DFT results

With HSE06, we obtain for LaTiO3 (lanthanum titanium trioxide) (R-3c, rhombohedral) a calculated electronic band gap of 1.9 eV. In experiments on LaTiO3 (Pnma), the band gap is 0.1 eV (300 K, optical conductivity).
With HSE06, we obtain for BiAlV2O8 (P-3m1, trigonal) a calculated electronic band gap of 3.9 eV.
With GW (G₀W₀@r2SCAN), we obtain for SiO2 (silica) (Fd-3m, cubic) a calculated electronic band gap of 9.3 eV. When SiO2 (amorphous, fused silica) is measured, the band gap is 9.0 eV (298 K).
With HSE06, we obtain for KSn2Br5 (I4/mcm) a calculated electronic band gap of 3.0 eV.